{"formula": "Mn₂EuAs₂", "sg": "P3̄m1, trigonal", "xc": "r2SCAN meta-GGA", "Eu 5d projected DOS at the Fermi level (states/eV per Eu atom)": 0.14, "Eu 4f projected DOS at the Fermi level (states/eV per Eu atom)": 0.34, "Mn 3d projected DOS at the Fermi level (states/eV per Mn atom)": 0.10, "As 4s projected DOS at the Fermi level (states/eV per As atom)": 0.001, "As 4p projected DOS at the Fermi level (states/eV per As atom)": 0.033}
{"formula": "HfCaNa₂Te₄", "sg": "P2/m, monoclinic", "case": "ε_biax = -2.4% in the (001) plane", "xc": "HSE06 hybrid DFT", "lowest optical phonon frequency at Γ (imaginary shown as negative) [1/cm]": 49.92}
{"formula": "CuPt₈Ca₃", "sg": "R3m, rhombohedral", "xc": "r2SCAN meta-GGA", "R at λ = 450 nm [%]": 54, "R at λ = 550 nm [%]": 57, "R at λ = 633 nm [%]": 61, "R at λ = 650 nm [%]": 62}
{"formula": "I41/amd BaCu2O2(001) on P-4m2 InGaP2(001) [zincblende (100)]", "xc": "r2SCAN+rVV10", "work per unit area to separate the interface into two free surfaces [J/m^2]": 1.75, "shortest film–substrate distance [Å]": 2.19, "interfacial dipole [eV]": -1.93}
{"formula": "RuCa₄O₆", "sg": "R3̄c, rhombohedral", "xc": "r2SCAN meta-GGA", "bulk modulus [GPa]": 119}
{"formula": "CaSnS2", "sg": "P21/m", "case": "holes", "xc": "HSE06 with spin–orbit coupling", "thermopower at 300 K for a doping level of 1e+18 cm⁻³ [μV/K]": 370, "thermopower at 300 K for a doping level of 1e+19 cm⁻³ [μV/K]": 174, "thermopower at 300 K for a doping level of 1e+20 cm⁻³ [μV/K]": 32}
{"formula": "Zr₃Sr₄O₁₀", "sg": "I4/mmm, tetragonal", "xc": "rigid-ion Morse (force field)", "remark": "without LO-TO splitting", "highest optical phonon frequency at Γ [1/cm]": 886}
{"formula": "wurtzite cadmium monoxide", "sg": "P6₃mc, hexagonal", "xc": "r2SCAN meta-GGA", "rms atomic displacement of cadmium per Cartesian direction at 0 K [Å]": 0.043, "rms atomic displacement of oxygen per Cartesian direction at 0 K [Å]": 0.060}
{"formula": "Pd₈Ge", "sg": "I4/mmm, tetragonal", "xc": "r2SCAN meta-GGA", "volume [Å^3/atom]": 14.8}
{"formula": "BeZn₂O₃", "sg": "Cmc2₁, orthorhombic", "case": "temperature: 300", "xc": "r2SCAN+rVV10", "κ_L,c(300 K) from DFT (r2SCAN) + phonon BTE [W/m·K]": 22.21, "κ_L enhancement of the isotopically pure crystal over natural abundance at 300 K in r2SCAN with van der Waals interactions [%]": 6.52}
{"formula": "GaIn₄IrY", "sg": "P4/mmm, tetragonal", "xc": "r2SCAN meta-GGA", "DOS at the Fermi level [per eV per atom]": 0.32}
{"formula": "Sc3AuC", "sg": "Pm-3m", "xc": "r2SCAN meta-GGA", "R at λ = 450 nm [%]": 46, "R at λ = 550 nm [%]": 45, "R at λ = 633 nm [%]": 40, "R at λ = 650 nm [%]": 41}
{"formula": "Ca3AgIn3", "sg": "C2/m", "xc": "r2SCAN meta-GGA", "free-carrier plasma frequency [eV]": 3.70, "root-mean-square Fermi velocity [×10⁵ m/s]": 5.61, "interconnect figure of merit ρλ [×10⁻¹⁶ Ω m²]": 21.9, "ħω_p,min [eV]": 2.04, "maximum plasma energy ħω_p [eV]": 5.41, "ρ_0λ along the best axis [×10⁻¹⁶ Ω m²]": 11.2}
{"formula": "GaPt₄Sr₂Sb₃", "sg": "P4̄m2, tetragonal", "xc": "r2SCAN meta-GGA", "magnitude of the Ga quadrupole coupling constant [MHz]": 14.4, "highest-frequency Ga NQR line [MHz]": 7.20}
{"formula": "HfZr2", "sg": "P6/mmm", "case": "-1.5% biaxial strain in the (0001) plane, other dimensions held", "xc": "HSE03", "lowest optical phonon frequency at Γ (imaginary shown as negative) [1/cm]": 115.3}
{"formula": "Ir₂Y₇Te₂", "sg": "Imm2, orthorhombic", "xc": "r2SCAN meta-GGA", "Y 4d PDOS per atom integrated over occupied states": 2.0, "barycentre of the filled part of the Y 4d band referenced to the Fermi energy [eV]": -2.00, "Ir 5d PDOS per atom integrated over occupied states": 8.1, "barycentre of the filled part of the Ir 5d band referenced to the Fermi energy [eV]": -2.63, "Te 5s PDOS per atom integrated over occupied states": 1.6, "barycentre of the filled part of the Te 5s band referenced to the Fermi energy [eV]": -12.29}
{"formula": "FeCuTeO₆", "sg": "P4₂nm, tetragonal", "xc": "r2SCAN+U", "minimum tellurium–oxygen bond distance d_min [Å]": 1.93, "minimum copper–oxygen bond distance d_min [Å]": 1.98, "minimum iron–oxygen bond distance d_min [Å]": 1.98}
{"formula": "MoLa₆S₁₂", "sg": "R3̄, rhombohedral", "xc": "DFT (PBEsol)", "lowest optical phonon frequency at Γ (imaginary shown as negative) [1/cm]": -73.39}
{"formula": "AgY₅Se₂S₂", "sg": "C2/m, monoclinic", "xc": "PET-MAD-S 1.6 (machine-learned potential)", "VRH shear modulus G [GPa]": 34.30, "aggregate Young's modulus Y (VRH) [GPa]": 89.54, "highest Gamma-point phonon wavenumber of the calculated cell [1/cm]": 263.1, "E_mix (ref. Y₅AgSe₄ and Y₅AgS₄, both C2/m) [meV atom⁻¹]": 2.645, "Voigt-Reuss-Hill Poisson ratio ν_VRH": 0.305, "aggregate compressional wave velocity V_P [km/s]": 4.716}
{"formula": "Rb3Tl2PaSe6", "sg": "C2/m", "xc": "r2SCAN+rVV10", "Rb 4p PDOS per atom integrated over occupied states": 6.0, "barycentre of the filled part of the Rb 4p band referenced to the Fermi energy [eV]": -11.05, "Tl 6s PDOS per atom integrated over occupied states": 1.6, "barycentre of the filled part of the Tl 6s band referenced to the Fermi energy [eV]": -4.78, "Tl 6p PDOS per atom integrated over occupied states": 1.2, "Pa 6d PDOS per atom integrated over occupied states": 2.8}
{"formula": "Hf2Co2Pt", "sg": "P4/mbm", "xc": "PBEsol+DMFT", "largest persistent d-electron local moment in the paramagnet [μB]": 0.279, "largest equal-time local magnetic moment of any d shell [μB]": 1.421, "quasiparticle mass enhancement": 1.348}
{"formula": "antiperovskite InCe₃N", "xc": "DFT (PBEsol)", "remark": "without LO-TO splitting", "highest optical phonon frequency at Γ [1/cm]": 377}
{"formula": "CrTaTe4", "sg": "C2/m", "xc": "r2SCAN+rVV10", "d(log moment)/d(log volume)": 0.27, "bulk modulus of elasticity [GPa]": 26.5}
{"formula": "TlF (thallium monofluoride)", "sg": "Pmmn, orthorhombic", "xc": "r2SCAN meta-GGA", "remark": "doubtful: it relaxed to a cell whose proportions differ from the given one's by over 8%", "E_form [eV atom⁻¹]": -1.89, "lab value": "TlF (orthorhombic, Pbcm): formation enthalpy = -327 kJ/mol (298 K)"}
{"formula": "tellurantimony (diantimony tritelluride)", "xc": "revPBE", "remark": "it relaxed far from the starting structure", "E_form [eV atom⁻¹]": -0.14, "lab value": "formation enthalpy = -59.05 kJ/mol (powder, 298 K, EMF with glycerol electrolyte)"}
{"formula": "Bi₁₆FeMg₇Ca₁₆", "sg": "P1, triclinic", "xc": "r2SCAN+rVV10", "calculated density [g/cm^3]": 5.69, "decomposition energy ΔE_d (compound minus competing phases) [meV atom⁻¹]": 29, "E_coh [eV atom⁻¹]": 3.20}
{"formula": "Ga₂CuHf", "sg": "Cmcm, orthorhombic", "xc": "r2SCAN meta-GGA", "Hf 5d projected DOS at the Fermi level (states/eV per Hf atom)": 0.96, "Cu 3d projected DOS at the Fermi level (states/eV per Cu atom)": 0.15, "Ga 4s projected DOS at the Fermi level (states/eV per Ga atom)": 0.047, "Ga 4p projected DOS at the Fermi level (states/eV per Ga atom)": 0.21}
{"formula": "Sr₄SiGeO₈", "sg": "F222, orthorhombic", "xc": "DFT (PBEsol)", "lowest optical phonon frequency at Γ (imaginary shown as negative) [1/cm]": 69.92}
{"formula": "Re₂U", "sg": "P6₃/mmc, hexagonal", "case": "+3% strain along [0001], no Poisson relaxation", "xc": "DFT (PBEsol)", "remark": "doubtful", "E_strained − E_unstrained [meV atom⁻¹]": 16.08}
{"formula": "HgRa₃Ge₂O₈", "sg": "P3̄m1, trigonal", "xc": "HSE06 hybrid DFT", "calculated E_gap [eV]": 3.24}
{"formula": "Rh₃LiRb₂F₁₂", "sg": "R3̄m, rhombohedral", "xc": "r2SCAN with spin–orbit coupling", "energy separation of the spin-split valence bands [meV]": 0.00, "valence-band spin-splitting constant [eV Å]": 0.00, "energy separation of the spin-split conduction bands [meV]": 0.00, "linear spin-splitting coefficient of the conduction band [eV Å]": 0.00}
{"formula": "CdPb₆STe₆", "sg": "R3m, rhombohedral", "case": "ε_biax = +1.5% in the (0001) plane", "xc": "r2SCAN meta-GGA", "volume [Å^3/atom]": 33.0}